1. CuS₃Sc₂Se (space group R3̄m, rhombohedral): DFT-r2SCAN unscreened intraband plasma energy 2.61 eV, lowest principal unscreened plasma frequency 2.52 eV, position of the lowest plasmon resonance 1.33 eV, width of the transparent region above the plasmon frequency 0.04 eV, solar absorptivity of the opaque material 67 %, fraction of daylight transmitted by a 10-nm-thick film 77 %
2. Ti5Sn3 on Ge(001): r2SCAN with HSE06 band edges (remark: this method failed its lab check) n-type Schottky barrier height 0.52 eV, p-type Schottky barrier height 0.13 eV
3. CdS₃Zn₂ (space group Cmc2₁, orthorhombic), ion: Mn2+, site: Zn: a hybrid's calculation of manganese's light (HSE06 ΔSCF on r2SCAN+U's structure, scaled to measurement) Mn²⁺ photoluminescence (PL) energy 2.14 eV
4. MgInAlTe4 (space group I-4), Mg on In's site, in the growth that favours it most: r2SCAN+rVV10 with HSE06 band edges (remark: further charges may be stable) ΔE_f(q = 0) with the Fermi energy at the VBM 0.95 eV, ΔE_f(q = -1) with the Fermi energy at the VBM 1.41 eV
5. Ba2MoWO8 (space group I-4), 1 + 1 superlattice: BLYP+U calculated energy band gap 4.61 eV
6. Cu₅Pd₂Pt₂ (space group P1̄, triclinic): DFT-r2SCAN CIELAB lightness 83, CIELAB red-green coordinate a* 0.00, b* (CIELAB color) 4, CIELAB chroma C* 4
7. Na3Mg(CO3)2Cl (space group Fd-3), at 300 K: DFT-r2SCAN third-order anharmonic force in classically sampled thermal configurations as a percent of the harmonic force 14, percentage contribution of tunneling to thermal conductivity 41
8. CdZnSi2P4 (space group I-4), holes: HSE06 + SOC maximum S²σ/τ at room temperature for abs(S) ≥ 100 μV/K 20 ×10¹⁰ W/(m K² s)
9. Al4GaNP4 (space group Imm2), -2% uniaxial strain along [001]: DFT-r2SCAN a-axis lattice constant 3.763 Å, cell length b 18.89 Å, unit cell dimension c 5.092 Å, crystal density 2.895 g/cm3, average nearest-neighbor distance ⟨d_NN⟩ 2.183 Å, minimum first-shell distance around Ga 2.169 Å
10. ordered Hf₀.₅Ti₁.₅Mn (space group P4/mmm, tetragonal): DFT-r2SCAN PDOS(E_F) of hafnium 5d orbitals per eV per atom of Hf 1.07, PDOS(E_F) of titanium 3d orbitals per eV per atom of Ti 1.14, PDOS(E_F) of manganese 3d orbitals per eV per atom of Mn 0.94
11. CaGaZn₁₁ (space group C2/m, monoclinic): DFT-r2SCAN unscreened intraband plasma energy 5.82 eV, lowest principal unscreened plasma frequency 4.98 eV, position of the lowest plasmon resonance 12.23 eV, localized surface plasmon resonance quality factor −ε_1/ε_2 at 633 nm 0.62, solar absorptivity of the opaque material 24 %, fraction of daylight transmitted by a 10-nm-thick film 11 %
12. CdZn3Se4 (space group P-43m), Se on Zn's site: r2SCAN with HSE06 band edges (remark: further charges may be stable) zero-phonon line (ZPL) for electron capture at q = +1 1.54 eV, reorganization energy for electron capture by the q = +1 defect 0.53 eV, average phonon energy for electron capture in charge state +1 20 meV, lower limit on the Huang–Rhys factor for electron capture by a center of charge +1 27.1, classical ΔE_b for nonradiative electron capture at charge +1 0.48 eV, PL peak position for radiative electron capture by the +1 charge state 1.01 eV
13. CoFeGeZn (space group I4̄m2, tetragonal): DFT-r2SCAN ε_1 at 633 nm 0.34, ε_2 at 633 nm 22
14. Sc4ZrN2 (space group Cmc21): DFT-r2SCAN atomic volume 17.0 Å³ per atom
15. Ba₂PdRh₃Sn₄ (space group P4̄m2, tetragonal): DFT-r2SCAN nearest-neighbour Pd–Sn distance 2.68 Å, nearest-neighbour Rh–Sn distance 2.68 Å, nearest-neighbour Ba–Rh distance 3.50 Å
16. InAl3Te4 (space group P63mc): r2SCAN+rVV10 E(VB) − E(VB−1) 0.24 eV